Calculations on Pr₈Ru₄I₃ (R3̄m) with DFT-r2SCAN yield a volume of 33 Å³ per atom. Calculations on Cs₃AgCd₂Sn₂ (C2/m) (NM calculation) with DFT-r2SCAN yield a density of 4.91 g/cm³ and a cohesive energy of 1.95 eV/atom. With DFT-r2SCAN, we obtain for Cu₂P₂SeS (P2₁) (remark: without LO-TO splitting) a highest zone-center phonon frequency of 462 cm⁻¹. Calculations on Cs2S2O7 (C2) with DFT-HSE06 yield a calculated band gap of 6.9 eV. Calculations on LiMg2MnH6 (Fm-3m) with DFT-HSE06 yield a calculated least direct gap of 3.90 eV. Calculations on ZnBe₂N₂ (I4/mmm) (temperature: 300) with DFT-r2SCAN yield a lattice thermal conductivity in its best direction at 300 K by the Boltzmann equation in r2SCAN of 69.66 W/(m K), a lattice thermal conductivity in r2SCAN at 300 K in the worst direction of 62.77 W/(m K), a ratio of the lattice thermal conductivity in r2SCAN at 300 K in the best direction to that in the worst of 1.1, a mean lattice thermal conductivity with one isotope of each element at 300 K by the Boltzmann equation in r2SCAN of 71.51 W/(m K), a mean width of the phonons, as a share of their frequency, at 300 K by the Boltzmann equation in r2SCAN of 0.7 % and a share of the lattice thermal conductivity that is tunnelling between modes at 300 K by the Boltzmann equation in r2SCAN of 0.0 %. With DFT-r2SCAN, we obtain for NdTiGe (P4/nmm) a volume of 23 Å³ per atom. Experiment gives it a volume of 22.06 Å³/atom (diffraction). Calculations on a sheet of β-InSe (1L) with PET-MAD-S 1.6+D3(BJ) (machine-learned potential) yield a cleavage energy of 0.3 J/m². With PBEsol+DMFT at 600 K with a fixed double counting, we obtain for Nb2Fe3Si (P63/mmc) (double counting: fixed, kelvin: 600) a magnetic ions' share of the states at the poorer edge of the gap by DMFT, taken as 0 if there is no gap or a wide band sets it of 0.0 %. Calculations on cassiterite (SnO₂) (-3% isotropic strain within the (001) plane) with revTPSS yield a calculated smallest direct gap of 1.123 eV. As measured, unstrained SnO2 (P42/mnm) has a band gap of 3.5 eV (approximate). Calculations on KY₂MnO₅ (Immm) with r2SCAN+U yield a formation energy of -3.0 eV per atom. Calculations on W₃Se₂Br₁₂ (C2/m) with r2SCAN+rVV10 yield a density of 5.21 g/cm³, an energy above competing phases of 33 meV/atom and a cohesive energy of 3.37 eV/atom.